At the optB88-vdW level, AuInTe2 (I-42d) shows a volume per atom of 35 Å³ per atom. Measurements on SrB2S4 (R-3) find a volume of 21.93 Å³/atom (diffraction). According to PBEsol+D3, SrB2S4 (R-3) has a volume per atom of 21 Å³ per atom. In the lab, Mg2Au (Pnma) shows a volume of 19.01 Å³/atom (diffraction). At the r2SCAN level, Mg2Au (Pnma) shows a volume per atom of 19 Å³ per atom. According to PET-OMat-S (machine-learned potential), KRhF6 (R-3) (+2% biaxial strain in the (10-10) plane) has a volume per atom of 16 Å³ per atom. In the lab, Ca3NBi (Pm-3m) shows a volume of 23.36 Å³/atom (diffraction). At the PBEsol+D3 level, Ca3NBi (P63/mmc) shows a volume per atom of 24 Å³ per atom. According to HSE06, Ag2Zn2AlGaTe6 (P1) (at 1.5 GPa) has a volume per atom of 29 Å³ per atom. At the r²SCAN+rVV10 level, RbCrP2Se3S4 (C2) shows a volume per atom of 26 Å³ per atom. According to PET-OMAD-S (machine-learned potential), CaAg2SiS4 (I-42m) has a volume per atom of 22 Å³ per atom. According to r²SCAN+rVV10, NbKrF7 (P21/c) has a volume per atom of 16 Å³ per atom. At the r2SCAN level, a random mixed crystal of Ni0.5Ir0.5Ge (Pnma) shows a volume per atom of 15 Å³ per atom. According to r2SCAN, CaIr2GaSi (P4/nmm) has a volume per atom of 17 Å³ per atom. According to PET-MAD-S 1.6 (machine-learned potential), RbSnP (R3m) has a volume per atom of 31 Å³ per atom. At the r2SCAN level, LaBiAl2O6 (Imm2) shows a volume per atom of 11 Å³ per atom. At the PBEsol level, ZrAuIn (P-6m2) shows a volume per atom of 20 Å³ per atom. According to PBEsol, CrPd5As (P4/mmm) (remark: not the ground state) has a volume per atom of 15 Å³ per atom. At the r²SCAN+rVV10 level, TiSnTe3 (Pnma) shows a volume per atom of 30 Å³ per atom. At the BEEF-vdW level, Ti3TaCo4 (R-3m) shows a volume per atom of 13 Å³ per atom. At the rev-vdW-DF2 level, CuInI4 (C2/m) (at 8 GPa) shows a volume per atom of 27 Å³ per atom. According to HISS, LaNiO6Br (P312) (remark: not the ground state) has a volume per atom of 12 Å³ per atom. According to r2SCAN, Mg2AgAu (Fm-3m) has a volume per atom of 18 Å³ per atom. At the r²SCAN+rVV10 level, ZrTa2O7 (P21/c) shows a volume per atom of 12 Å³ per atom. According to r2SCAN, Ag2SnF6 (P42/mnm) has a volume per atom of 16 Å³ per atom. At the r2SCAN level, LiNb2O3(OH) (P21/m) shows a volume per atom of 9 Å³ per atom. At the r2SCAN level, MoCo2 (Immm) shows a volume per atom of 12 Å³ per atom. Measurements on unstrained MoB (I41/amd) find a volume of 10.23 Å³/atom (diffraction). According to OFR2, CrB-type molybdenum monoboride (+1% biaxial strain in the (010) plane) has a volume per atom of 10 Å³ per atom. At the r2SCAN level, Ba2Rh3PtSn4 (P-4m2) shows a volume per atom of 24 Å³ per atom. According to PET-MAD-S 1.6+D3(BJ) (machine-learned potential), InGaAlAs3 (P3m1) has a volume per atom of 24 Å³ per atom. At the HSE06 level, BaMg2AgSi (I4mm) shows a volume per atom of 25 Å³ per atom. At the r2SCAN level, Zr3RuZn2 (P-3m1) shows a volume per atom of 18 Å³ per atom. At the r²SCAN+rVV10 level, BaSn2Bi (Cmcm) shows a volume per atom of 33 Å³ per atom. According to r2SCAN, SrCuZn (C2/m) has a volume per atom of 23 Å³ per atom. At the r²SCAN+rVV10 level, C10H19Br2N3 (P21) shows a volume per atom of 10 Å³ per atom.